We ran rev-vdW-DF2 on tetragonal Ag3Br (I4/mmm) and found that its enthalpy of formation is -0.09 eV per atom. When Pb3HgSnS5 (R3m) is calculated with MACE-MPA-0 (machine-learned potential), the enthalpy of formation is -0.39 eV per atom. When monoclinic Br4F2K2Pd (C2/m) is calculated with r2SCAN+rVV10, the enthalpy of formation is -1.48 eV per atom. Measurements on N4Th3 (R-3m) find a formation enthalpy of -1315 kJ/mol (298.15 K, National Bureau of Standards evaluation of thermochemical measurements). When rhombohedral N4Th3 (R-3m) is calculated with DFT (LDA), the enthalpy of formation is -1.87 eV per atom. We ran DFT (r2SCAN) on a substitutionally disordered alloy of Pt3In0.75Zr0.25 (Pm-3m) and found that its enthalpy of formation is -0.62 eV per atom. When monoclinic Ba2Mn2S5 (C2/m) is calculated with DFT (r2SCAN), the enthalpy of formation is -1.54 eV per atom. When monoclinic H2KPS2 (C2/c) is calculated with DFT (r2SCAN), the enthalpy of formation is -0.62 eV per atom. We ran DFT (r2SCAN) on rhombohedral Ga3Sc (R-3m) and found that its enthalpy of formation is -0.49 eV per atom. We ran r2SCAN+rVV10 on triclinic La2O7W (P-1) and found that its enthalpy of formation is -2.94 eV per atom. When orthorhombic BrCdHgS (Cmmm) is calculated with r2SCAN0, the enthalpy of formation is -0.38 eV per atom. We ran r2SCAN+rVV10 on CsPaSe2Cl (P21/m) and found that its enthalpy of formation is -1.87 eV per atom. When tetradymite-type Sb2SeTe2 is calculated with r2SCAN+rVV10, the enthalpy of formation is -0.20 eV per atom. We ran OFR2 on tetragonal Ag4Co2NbTa (P-4m2) and found that its enthalpy of formation is 0.36 eV per atom. When CuSe4S2Br2 (P-1) is calculated with r2SCAN+rVV10, the enthalpy of formation is -0.11 eV per atom. When tetragonal SnTe3Y4 (I4/mmm) is calculated with r2SCAN+rVV10, the enthalpy of formation is -1.47 eV per atom. We ran DFT (r2SCAN) on HfNiSi (F-43m) and found that its enthalpy of formation is -0.85 eV per atom. We ran r2SCAN+rVV10 on PdAu4Bi10 (R-3m) and found that its enthalpy of formation is -0.02 eV per atom. We ran DFT (r2SCAN) on tetragonal CaGeNNi (P4/nmm) and found that its enthalpy of formation is -0.74 eV per atom. When Ca3YS4 (Cmmm) is calculated with DFT (r2SCAN), the enthalpy of formation is -2.40 eV per atom. When trigonal AgF6GeLi (P-31c) is calculated with DFT (r2SCAN), the enthalpy of formation is -2.50 eV per atom. We ran hybrid DFT (HSE06) on monoclinic ordered W0.875Mo0.125Te2 (Pm) and found that its enthalpy of formation is -0.18 eV per atom. We ran DFT (r2SCAN) on orthorhombic Hf2In3Zr3 (Immm) and found that its enthalpy of formation is -0.33 eV per atom. We ran DFT (LDA) on CdIn2S4 (R3m) and found that its enthalpy of formation is -0.63 eV per atom. We ran r2SCAN+rVV10 on trigonal Cl7In3Se (P3m1) and found that its enthalpy of formation is -1.32 eV per atom.